Calculated properties

YSH (space group P6$_3$/mmc) by HSE => lowest ω$_{opt}$(Γ) (< 0 if imaginary) 127.4 1/cm
Zr2IrSi2 (space group Immm) by r²SCAN => ⟨ε$_2$^inter⟩ (800–2500 nm) 34
RhNa$_2$F$_8$ (space group C2/m) by r2SCAN shifted to the HSE06 gap => calculated offset of the absorption onset above the band gap 0.03 eV, optical absorption edge at 10 μm⁻¹ (direct transitions only) 3.13 eV, coefficient of direct absorption for 589 nm light 0.00 per μm, ideal solar cell efficiency η (thickness L = 0.5 μm, direct absorption) 10.1 %
Pt$_2$MgYGe$_2$ (space group P$\bar{3}$m1) by r²SCAN => DOS(E$_F$) (with SOC) 0.39 per eV per atom
AlPtCaSr(11$\bar{2}$0) slab (space group R3m), 6.5 Å film by HSE => work function φ 2.97 eV
UAsTe (space group P4/nmm) by PBEsol+SOC => D(E) averaged from about 0.2 eV below to about 0.2 eV above E$_F$ 1.887 states/eV per atom, maximum atom-resolved spin moment 1.725 Bohr magnetons, largest absolute orbital contribution to an atom's magnetic moment 2.674 Bohr magnetons; vs expt.: UAsTe (I4/mmm): ordered moment 1.29 μB (for U, neutron diffraction)
Ag$_2$RuV (space group P4/nmm), 99Ru Mössbauer spectrum by r²SCAN => δ(Ru) relative to metallic Ru -0.08 mm/s, Ru Mössbauer quadrupole coupling constant e²qQ 0.32 mm/s, EFG tensor eigenvalue V$_{zz}$ for Ru 4.18 ×10²¹ V/m², η of the EFG at Ru 0.00
CrPdAgO$_4$ (space group Imma) by r2SCAN+U shifted to the HSE06 gap => calculated offset of the absorption onset above the band gap 0.04 eV, optical absorption edge at 10 μm⁻¹ (direct transitions only) 1.85 eV, coefficient of direct absorption for 589 nm light 23 per μm, ideal solar cell efficiency η (thickness L = 0.5 μm, direct absorption) 30.0 %
KMnCr$_2$O$_8$ (space group P$\bar{1}$, triclinic) by r2SCAN+U => total magnetic moment per atom 0.00 μB per atom
Mn3Sn (space group Fm-3m) by MACE-MPA-0 (machine-learned potential) (remark: not the ground state) => E$_{form}$ 0.13 eV/atom
wurtzite BeO (space group P63mc), Be vacancy by HSE => (0/1-) CTL above the VBM 1.82 eV, (0/1-) CTL below the CBM 7.75 eV, (1-/2-) CTL above the VBM 2.37 eV, (1-/2-) CTL below the CBM 7.21 eV
CrSbO$_4$ (space group Cmmm) by Boltzmann equation in r2SCAN+U => relative contribution of phonon coherences to the lattice thermal conductivity at 300 K (BTE, r2SCAN+U) 0.32 %, r2SCAN+U BTE mode-averaged phonon linewidth normalized by frequency at 300 K 0.59 %
Al$_4$Ga$_3$ZnLa$_2$ (space group P$\bar{4}$m2), substitutional Si impurity at the Ga site (5-fold site), 1 in 12 by r2SCAN+SOC => D(E) averaged from about 0.4 eV below to about 0.4 eV above E$_F$ 0.374 states/eV per atom
thortveitite-type Sc$_2$Ge$_2$O$_7$, mobile holes (h⁺) by r2SCAN with spin–orbit coupling (remark: The holes are so heavy that they may hop rather than move in bands, which the calculation assumes) => Seebeck coefficient at 600 K and a carrier concentration of 1e+18 cm⁻³ 848 uV/K, Seebeck coefficient at 600 K and a carrier concentration of 1e+19 cm⁻³ 650 uV/K, Seebeck coefficient at 600 K and a carrier concentration of 1e+20 cm⁻³ 451 uV/K, Seebeck coefficient at 600 K and a carrier concentration of 1e+21 cm⁻³ 253 uV/K
Sn$_7$Cs$_7$SbSe$_{12}$ (space group R3) by rev-vdW-DF2 => total magnetic moment per atom 0.00 μB per atom
FeGe$_2$F$_6$ (space group C2/c) by r2SCAN+U+rVV10 => site-averaged Fe spin moment (incl. induced contributions) 4 Bohr magnetons
CuFeO (space group P4/nmm) by GGA-PBEsol (remark: not the ground state; without LO-TO splitting) => highest-frequency Γ mode without LO–TO splitting 465 1/cm
MgLaPd2 (space group R-3m), neutral La vacancy, 64-atom cell, from the pure elements by optB86b-vdW (remark: doubtful: it includes the strain energy of another functional's geometry) => formation enthalpy 4.01 eV
FeTlF$_4$ (space group C2/c) by r2SCAN+U => nearest-neighbour Fe–F distance 1.89 Å, nearest-neighbour Tl–F distance 2.61 Å
C4H14Cl4HgN2 (space group P21/c) by r2SCAN+rVV10 => rate of change of the band gap with pressure -57.8 meV/GPa, calculated band-gap deformation potential dE_g/d ln V 1.25 eV, calculated direct-gap volume deformation potential a$_V$ 0.92 eV, K 21.6 GPa
Ga$_4$PbSrO$_8$ (space group Imm2) by r²SCAN => calculated minimum direct band gap 3.91 eV, calculated energy gap including spin-orbit interaction 3.53 eV
GaGeTe (space group C2/m), +2.25% uniaxial strain along [100] by PBE0-1/3 => calculated direct gap E$_g$,dir 1.525 eV
InSb, Sb vacancy, in the growth that favours it most by r2SCAN+rVV10 with HSE06 band edges (remark: further charges may be stable) => formation energy in the +1 charge state with the Fermi level at the valence band maximum 1.91 eV, formation energy in the -1 charge state with the Fermi level at the valence band maximum 2.71 eV
Cr$_5$InSe$_8$ (space group C2/m) by r²SCAN => total magnetic moment per atom 1.07 μB per atom
LiMoP2O7 (space group P21) by r2SCAN+U and HSE06 => peak electromechanical coupling k² of the shear thickness mode 0.6 %, highest transverse thin-film piezoelectric coefficient e$_{31}$,f 0.21 C/m2, largest piezoelectric energy harvesting (PEH) figure of merit 0.93 GPa
V$_7$O$_{13}$ (space group P1) by r2SCAN+U => valence-band effective DOS at 300 K 1.5e+20 cm^-3, valence-band separation E$_{v1}$ − E$_{v2}$ within the VBM spin channel 0.06 eV, separation of the valence-band edges of the two spin channels 1.93 eV
In$_2$AsP (space group P$\bar{4}$m2), substitutional Mg impurity at the In site, in the growth that favours it most by r2SCAN+rVV10 with HSE06 band edges => E$_{form}$ (E$_F$ at midgap) 0.60 eV
weberite-type TaY$_3$O$_7$ (space group C222$_1$) by r2SCAN+rVV10 => cell volume per atom 13.2 Å^3/atom; vs expt.: volume 13.17 Å³/atom (diffraction)
IrLa$_4$PTe$_2$ (space group P2/m) by r2SCAN+rVV10 => cell volume per atom 30.6 Å^3/atom
BaZnO2 (space group P3121), electrons by HSE06 with spin–orbit coupling => Seebeck coefficient at 900 K and a carrier concentration of 1e+18 cm⁻³ -516 uV/K, Seebeck coefficient at 900 K and a carrier concentration of 1e+19 cm⁻³ -320 uV/K, Seebeck coefficient at 900 K and a carrier concentration of 1e+20 cm⁻³ -141 uV/K
Mg$_4$BaSi$_3$ (space group P4/mmm), mobile holes (h⁺) by r2SCAN with spin–orbit coupling (remark: The undoped crystal's own electrons and holes change the coefficient by 10 μV/K or more up to 10²¹ per cm³ at 300 K, up to 10²¹ at 600 K and up to 10²¹ at 900 K, and the second set's often at heavier doping and lower temperature too. Those values hang on the overlap, and on giving electrons and holes the same relaxation time. r2SCAN can close a real gap. HSE06 gives these bands no gap) => peak τ-scaled power factor σS²/τ at 300 K 20 ×10¹⁰ W/(m K² s), peak τ-scaled power factor σS²/τ at 600 K 45 ×10¹⁰ W/(m K² s), peak τ-scaled power factor σS²/τ at 900 K 57 ×10¹⁰ W/(m K² s)
Ni$_3$S$_2$(10$\bar{1}$1) grown on Ni$_3$Se$_2$(10$\bar{1}$1) by r2SCAN+rVV10 => work of separation 1.86 J/m², d$_{min}$ (film–substrate) 2.24 Å, work function of Ni$_3$S$_2$ minus that of Ni$_3$Se$_2$ 0.0678 eV